Crystal	Space group	Case	lab value	Theory	Result
B1 lithium chloride (LiCl)	-	-	linear thermal expansion coefficient = 43.8 10⁻⁶/K (300 K), Grüneisen parameter = 1.82, heat capacity = 48.1 J/(mol K) (300 K), standard entropy = 59.3 J/(mol K) (cubic, 298 K)	PET-OMAD-S (machine-learned potential)	mean coefficient of linear thermal expansion at T = 300 K 46.69 ×10⁻⁶ K⁻¹; average Grüneisen parameter at 300 K 2.077; heat capacity Cp at 300 K 49.96 J/(mol K); 298.15 K entropy 58.04 J/(mol K)
Hf4C3N	Pm-3m	-	-	PET-OMAD-S (machine-learned potential)	mean coefficient of linear thermal expansion at T = 300 K 6.314 ×10⁻⁶ K⁻¹; average Grüneisen parameter at 300 K 1.723; heat capacity Cp at 300 K 154.48 J/(mol K); 298.15 K entropy 165.28 J/(mol K)
Li2PdSb	F-43m	-	-	DFT-PBEsol	lowest q = 0 optical phonon frequency ν_opt (minus sign if imaginary) 134.4 cm⁻¹; mean coefficient of linear thermal expansion at T = 300 K 18.32 ×10⁻⁶ K⁻¹; average Grüneisen parameter at 300 K 1.741; heat capacity Cp at 300 K 93.00 J/(mol K); 298.15 K entropy 122.72 J/(mol K)
KNbS2	P63/mmc	-	-	r²SCAN, harmonic	r²SCAN-calculated S_vib at 298 K 104.4 J/(mol K); lowest wavenumber of the cell-doubling phonons calculated with r2SCAN (negative if imaginary) 34 cm⁻¹; highest zone-centre mode frequency from r²SCAN, neglecting LO–TO splitting 407 cm⁻¹; ⟨ωph⟩ (r2SCAN) 231 cm⁻¹; phonon zero-point energy computed with the r2SCAN functional 43.0 meV/atom; frequency of the most unstable phonon mode from r2SCAN (negative, or 0 if all modes are stable) 0 cm⁻¹
half-Heusler ZrNiSn	F-43m	-	linear thermal expansion coefficient = 11 10⁻⁶/K (323 to 673 K, high-temperature X-ray diffraction)	DFT-PBEsol	mean coefficient of linear thermal expansion at T = 300 K 8.067 ×10⁻⁶ K⁻¹; average Grüneisen parameter at 300 K 1.564; heat capacity Cp at 300 K 71.01 J/(mol K); 298.15 K entropy 92.94 J/(mol K)
fluorite-type AuIn2	-	at 1 GPa	-	DFT-PBEsol	lowest q = 0 optical phonon frequency ν_opt (minus sign if imaginary) 121.9 cm⁻¹; mean coefficient of linear thermal expansion at T = 300 K 15.51 ×10⁻⁶ K⁻¹; average Grüneisen parameter at 300 K 2.005; heat capacity Cp at 300 K 75.99 J/(mol K); 298.15 K entropy 137.88 J/(mol K)
B1 hafnium nitride (HfN)	-	-	linear thermal expansion coefficient = 6.9 10⁻⁶/K (cubic B1, 273 to 1273 K), heat capacity = 40.4 J/(mol K), standard entropy = 45 J/(mol K) (298 K)	DFT-PBEsol	mean coefficient of linear thermal expansion at T = 300 K 6.042 ×10⁻⁶ K⁻¹; average Grüneisen parameter at 300 K 1.832; heat capacity Cp at 300 K 40.02 J/(mol K); 298.15 K entropy 44.08 J/(mol K)
InGa2Sb3	I-4m2	-	-	DFT-PBEsol	lowest q = 0 optical phonon frequency ν_opt (minus sign if imaginary) 41.08 cm⁻¹; mean coefficient of linear thermal expansion at T = 300 K 6.131 ×10⁻⁶ K⁻¹; average Grüneisen parameter at 300 K 0.681; heat capacity Cp at 300 K 144.24 J/(mol K); 298.15 K entropy 244.86 J/(mol K)
Li1 P2 Rb1 Si1	P4_222	-	-	r²SCAN+rVV10, harmonic, at constant volume	Cv (r2SCAN, harmonic, T = 298 K) 107.0 J/(mol K)
rubidium hexafluorosilicate (Rb2SiF6)	Fm-3m	-	highest zone-centre phonon = 732 cm⁻¹ (powder, infrared absorption in Nujol mull)	PBEsol, harmonic	harmonic lattice entropy at 298 K from PBEsol phonons 261.9 J/(mol K); PBEsol frequency of the softest cell-doubling mode (negative values denote imaginary modes) 39 cm⁻¹; highest Γ-point phonon frequency without LO-TO splitting (PBEsol) 709 cm⁻¹; mean vibrational frequency calculated with the PBEsol functional 293 cm⁻¹; PBEsol zero-point energy 54.4 meV/atom; ω_upper/ω_lower for the first phonon band gap (PBEsol, 1 if none) 1.75
Ti3AlC	Pm-3m	-	-	DFT-PBEsol	lowest q = 0 optical phonon frequency ν_opt (minus sign if imaginary) 226.5 cm⁻¹; mean coefficient of linear thermal expansion at T = 300 K 6.143 ×10⁻⁶ K⁻¹; average Grüneisen parameter at 300 K 1.243; heat capacity Cp at 300 K 103.90 J/(mol K); 298.15 K entropy 107.90 J/(mol K)
B20 TcSi	-	-	-	DFT-PBEsol	lowest q = 0 optical phonon frequency ν_opt (minus sign if imaginary) 163.9 cm⁻¹; mean coefficient of linear thermal expansion at T = 300 K 6.334 ×10⁻⁶ K⁻¹; average Grüneisen parameter at 300 K 1.692; heat capacity Cp at 300 K 44.70 J/(mol K); 298.15 K entropy 46.94 J/(mol K)
Cu1 Li1 Se1	P4/nmm	element: Cu	-	r²SCAN, harmonic	upper-to-lower edge frequency ratio of the lowest phonon band gap (r2SCAN, 1 if no gap) 1.04; phonon zero-point energy computed with the r2SCAN functional 29.8 meV/atom; r²SCAN-calculated S_vib at 298 K 107.1 J/(mol K); centroid of the Cu-projected phonon DOS calculated with r2SCAN 98 cm⁻¹; average force constant of the Cu atoms from the r2SCAN meta-GGA 43 N/m; 1D u_rms(Cu) at 0 K (r2SCAN) 0.0569 Å
Li3NiMnO5	P2/c	-	-	harmonic phonons (r²SCAN+U, with PBEsol+U's Born charges)	vibrational entropy at 298 K (r2SCAN+U) 142 J/(mol K); lowest phonon frequency at cell-doubling wave vectors (r2SCAN+U, negative if imaginary) 44 cm⁻¹; ratio of upper to lower edge of the lowest phonon band gap (r2SCAN+U, 1 if no gap) 1; highest zone-centre mode frequency from r²SCAN+U, neglecting LO–TO splitting 709 cm⁻¹; largest imaginary phonon frequency (r2SCAN+U, reported as negative, 0 if none) 0 cm⁻¹; lowest ω_opt(Γ) (r2SCAN+U, < 0 if imaginary) 95 cm⁻¹
Br6 Ra2 Sr1	Immm	-	-	PBEsol, harmonic	ω_upper/ω_lower for the first phonon band gap (PBEsol, 1 if none) 1; PBEsol zero-point energy 15.2 meV/atom; harmonic lattice entropy at 298 K from PBEsol phonons 452.7 J/(mol K)
ordered PbBr0.5Cl1.5	R3m	-	-	r²SCAN+rVV10, harmonic	upper-to-lower edge frequency ratio of the lowest phonon band gap (r2SCAN, 1 if no gap) 1; phonon zero-point energy computed with the r2SCAN functional 18.6 meV/atom; r²SCAN-calculated S_vib at 298 K 143.4 J/(mol K)
cubic nickel diselenide	-	double counting: fixed, kelvin: 600	NiSe2 (Pa-3): Sommerfeld coefficient = 8.49 mJ/(mol K²) (by heat capacity)	PBEsol+DMFT at 600 K with a fixed double counting, paramagnetic	DFT+DMFT mass enhancement factor 1.6; γ per formula unit (DMFT) 9.3 mJ/(mol K²); maximum persistent local moment μ_loc (one Cartesian component, paramagnetic DMFT) 0.4 μ_B; largest equal-time local moment along one axis in DMFT 1.10 μ_B
KSm2Hg2Tl	P4/mmm	-	-	PBEsol, quasi-harmonic to first order, at constant pressure, with the electrons' part, if any	molar heat capacity Cp at 300 K using the PBEsol functional 154.8 J/(mol K)
lithium nitrate (LiNO3)	R-3c	-	heat capacity = 83.3 J/(mol K) (298 K)	DFT-PBEsol	lowest q = 0 optical phonon frequency ν_opt (minus sign if imaginary) 132.5 cm⁻¹; mean coefficient of linear thermal expansion at T = 300 K 38.99 ×10⁻⁶ K⁻¹; CTE perpendicular to c at 300 K 24.23 ×10⁻⁶ K⁻¹; linear thermal expansion coefficient parallel to the c axis at 300 K 68.51 ×10⁻⁶ K⁻¹; average Grüneisen parameter at 300 K 1.797; heat capacity Cp at 300 K 84.45 J/(mol K)
T2-W5SiB2	-	-	-	PBEsol, harmonic	ω_upper/ω_lower for the first phonon band gap (PBEsol, 1 if none) 1.81; PBEsol zero-point energy 50.6 meV/atom; harmonic lattice entropy at 298 K from PBEsol phonons 208.8 J/(mol K)
F8 K1 Ni2	P-1	-	-	PET-OMat, harmonic (on a structure that the potential relaxed and DFT didn't)	upper edge divided by lower edge of the lowest-frequency gap in the phonon spectrum computed with a machine-learning force field (1 without a gap) 1.08; MLIP zero-point energy E_ZPE 51.5 meV/atom; vibrational entropy at 298 K from a machine-learning potential 289 J/(mol K); lattice specific heat Cv at 298 K (harmonic phonons, ML potential) 229 J/(mol K)
RbKNb2N4	Pbca	-	-	a learned potential, harmonic, on a structure that the potential relaxed and DFT didn't	MLIP zero-point energy E_ZPE 60.2 meV/atom; vibrational entropy at 298 K from a machine-learning potential 204.0 J/(mol K)
O3-NaTiO2	R-3m	-	-	DFT-PBEsol	298.15 K entropy 79.32 J/(mol K)
Cd4 Mg2 Na3 P5	R-3m	-	-	PBEsol, harmonic, at constant volume	vibrational heat capacity at 298 K from PBEsol harmonic phonon calculations 326 J/(mol K)
Rb2NaAs	Cmcm	element: Na	-	PBEsol, harmonic, at constant volume	vibrational heat capacity at 298 K from PBEsol harmonic phonon calculations 98.0 J/(mol K)
Br6 Cs2 Ir1 Tl1	Fm-3m	element: Cs	-	r²SCAN, harmonic	upper-to-lower edge frequency ratio of the lowest phonon band gap (r2SCAN, 1 if no gap) 1.09; phonon zero-point energy computed with the r2SCAN functional 16.1 meV/atom; r²SCAN-calculated S_vib at 298 K 540 J/(mol K); centroid of the Cs-projected phonon DOS calculated with r2SCAN 38 cm⁻¹; average force constant of the Cs atoms from the r2SCAN meta-GGA 12 N/m; 1D u_rms(Cs) at 0 K (r2SCAN) 0.0596 Å
Ca1 Co2 Si2	I4/mmm	-	-	PBEsol, harmonic, at constant volume	vibrational heat capacity at 298 K from PBEsol harmonic phonon calculations 107.5 J/(mol K)
IrAsSe	P213	-	-	PET-OMAD-S (machine-learned potential)	lowest q = 0 optical phonon frequency ν_opt (minus sign if imaginary) 112.1 cm⁻¹; mean coefficient of linear thermal expansion at T = 300 K 6.677 ×10⁻⁶ K⁻¹; average Grüneisen parameter at 300 K 1.427; heat capacity Cp at 300 K 69.90 J/(mol K); 298.15 K entropy 87.69 J/(mol K)
zirconium monogermanide (ZrGe)	Fm-3m	element: Ge	-	PBEsol, harmonic, at constant volume	vibrational heat capacity at 298 K from PBEsol harmonic phonon calculations 46.6 J/(mol K)
Li1 Pd2 Sn1	Fm-3m	-	-	DFT (LDA)	lowest q = 0 optical phonon frequency ν_opt (minus sign if imaginary) 122.9 cm⁻¹; mean coefficient of linear thermal expansion at T = 300 K 12.92 ×10⁻⁶ K⁻¹; average Grüneisen parameter at 300 K 2.070; heat capacity Cp at 300 K 95.28 J/(mol K); 298.15 K entropy 138.68 J/(mol K)
Cs2 F5 Fe1	P4/mmm	-	-	a learned potential, harmonic, at constant volume, on a structure that the potential relaxed and DFT didn't	lattice specific heat Cv at 298 K (harmonic phonons, ML potential) 176.8 J/(mol K)
YC2	C2/m	-	YC2 (I4/mmm): Sommerfeld coefficient = 2.79 mJ/(mol K²) (by heat capacity)	r²SCAN with the coupling to phonons	r2SCAN Sommerfeld coefficient 0.71 mJ/(mol K²)